Simulation summary

crystal, space group, system, functional, result, observed
Gd2Co2Al, Immm, -, r²SCAN, interband part of Im ε(ω) at a photon energy of 0.5 eV 54; interband part of Im ε(ω) at a photon energy of 0.75 eV 46; interband part of Im ε(ω) at a photon energy of 1 eV 32; interband part of Im ε(ω) at a photon energy of 1.25 eV 27; interband part of Im ε(ω) at a photon energy of 1.5 eV 24; interband part of Im ε(ω) at a photon energy of 2 eV 20, -
ZrNi6Si4, P-6m2, -, PET-OMat-S (machine-learned potential), G_VRH 77.90 GPa; isotropic Young's modulus in the Voigt–Reuss–Hill (VRH) scheme 204.7 GPa; C11 273.4 GPa; C12 139.2 GPa; C13 135.6 GPa; C33 281.9 GPa, -
La2Mn2O3Te2, I4/mmm, "-2.4% biaxial strain in the (100) plane, other dimensions held", PBEsol, lowest zone-center optical phonon frequency (negative if imaginary) 61.91 cm⁻¹, -
RbScTe2, P-3m1, -, r²SCAN+rVV10, calculated Eg 1.14 eV, -
double perovskite barium magnesium tungstate, -, -, r²SCAN0, formation energy -2.99 eV atom⁻¹, -
Tl2TeBr6, P4/mnc, on the r2SCAN+rVV10 structure, QSGW, calculated Eg 3.70 eV, optical gap 2.06 eV (optical)
La2MgNiO6, R-3, -, r²SCAN, volumetric mass density 6.66 g/cm3; energy relative to competing phases -45 meV per atom; energy of cohesion 5.95 eV atom⁻¹, -
LaZrGe, P4/nmm, -, r²SCAN, electronic DOS in a window of about ±0.2 eV centered on the Fermi energy 1.259 states/eV per atom; direction-averaged Drude plasma frequency 2.575 eV; Drude plasma frequency for light polarized in the basal plane 2.970 eV; c-axis unscreened plasma energy 1.499 eV; directionally averaged resistivity–mean free path product 18.37 10⁻¹⁶ Ω m²; basal-plane ρλ 13.96 10⁻¹⁶ Ω m², -